First-principles data

Calculations on monoclinic Ag2VPO6 (space group C2/m) with AM05 yield a calculated minimum direct band gap of 1.855 eV.

Calculations on triclinic C26H17F2NO4 (space group P-1) (at 6 GPa) with DFT (LDA) yield a calculated minimum direct band gap of 2.447 eV.

With hybrid DFT (HSE06), we obtain for tetragonal CdHgZn2S4 (space group P-42m) (+3.6% shear strain between [110] and [001]) a calculated minimum direct band gap of 1.956 eV, a strain energy of 3.218 meV/atom and a shear stress of 1.264 GPa.

With PBEsol+D3, we obtain for monoclinic Ga5Al3P5As3 (space group Pm) a calculated minimum direct band gap of 0.506 eV.

Calculations on monoclinic zirconium molybdate (space group C2/c) with DFT (LDA) yield a calculated minimum direct band gap of 2.968 eV.

With DFT (r2SCAN), we obtain for KNa2POS3 (space group Cm) (+1.5% biaxial strain in the (001) plane) a calculated minimum direct band gap of 3.613 eV.

Calculations on orthorhombic Na2ZnSiS2Se2 (space group Fmm2) (-1.2% biaxial strain in the (010) plane) with hybrid DFT (HSE06) yield a calculated minimum direct band gap of 2.564 eV.

Calculations on orthorhombic strontium zinc oxide (space group Pna21) with hybrid DFT (HSE06) yield a calculated minimum direct band gap of 3.705 eV. Experimentally, SrZnO2 (Pnma) has a band gap of 3.95 eV (nanostructure, optical absorption edge).

With SG4, we obtain for LiZn2ScSe4 (space group I-42m) (at 0.5 GPa) a calculated minimum direct band gap of 2.169 eV.

With HSE06+D3, we obtain for SeO2 (space group Pmc21) a calculated minimum direct band gap of 5.549 eV.

Calculations on delafossite copper gallium oxide (space group R-3m) (+1% biaxial strain in the (10-10) plane, other dimensions held) with hybrid DFT (HSE06) yield a calculated minimum direct band gap of 3.628 eV, a strain energy of 3.176 meV/atom and an average in-plane stress (tensile positive) of 4.514 GPa. As measured, unstrained CuGaO2 (Pna21) has a band gap of 1.47 eV (powder, diffuse reflectance absorption edge).

With r2SCAN+D3(BJ), we obtain for the (11-20) surface of In2Ga2P3As (space group P3m1) (8.0 Å film) a calculated minimum direct band gap of 1.913 eV.

With HSE06+D3, we obtain for orthorhombic TiBr2Cl (space group Amm2) (+0.5% biaxial strain in the (100) plane) a calculated minimum direct band gap of 1.709 eV, a strain energy of -0.238 meV/atom and an average in-plane stress (tensile positive) of 0.084 GPa.

With DFT-PBEsol, we obtain for Cd5MgSe4Te2 (space group P3m1) (+0.8% uniaxial strain along [11-20]) a calculated minimum direct band gap of 0.146 eV.

With HSE06+D3(BJ), we obtain for tetragonal MgAl2Se4 (space group P-42m) a calculated minimum direct band gap of 3.293 eV.

Calculations on rhombohedral FrBe2BO3F2 (space group R32) (+2% biaxial strain in the (0001) plane, other dimensions held) with DD-r2SCANH yield a calculated minimum direct band gap of 9.918 eV.

Calculations on trigonal Be3CdZn2Se6 (space group P3m1) with DFT-PBEsol yield a calculated minimum direct band gap of 1.318 eV.

With evGW0@r2SCAN, we obtain for monoclinic Sc3In2N5 (space group C2/m) a calculated minimum direct band gap of 2.754 eV.

Calculations on delafossite silver indium oxide (space group R-3m) with DFT-PBEsol yield a calculated minimum direct band gap of 0.999 eV. Experimentally, it has a smallest direct gap of 3.0 eV (3-layer polytype, powder, diffuse reflectance).

Calculations on cubic calcium fluoride (+1% uniaxial strain along [110]) with WC yield a calculated minimum direct band gap of 7.492 eV. Experiment gives unstrained CaF2 (Fm-3m) a smallest direct gap of 12.1 eV (far-UV reflectance).

Calculations on tetragonal Rb2HfIBr5 (space group I4mm) with hybrid DFT (HSE06) yield a calculated minimum direct band gap of 3.767 eV.

With hybrid DFT (HSE06), we obtain for Ga3B2P2Sb3 (space group I-4m2) (remark: doubtful) a calculated minimum direct band gap of 0.322 eV.

With rev-vdW-DF2, we obtain for trigonal Mo2SSe3 (space group P3m1) (-1.5% biaxial strain in the (0001) plane) a calculated minimum direct band gap of 1.319 eV.

With evGW0@PBEsol, we obtain for monoclinic AuBS2 (space group P21) (on the lattice of AgBS2) a calculated minimum direct band gap of 1.534 eV.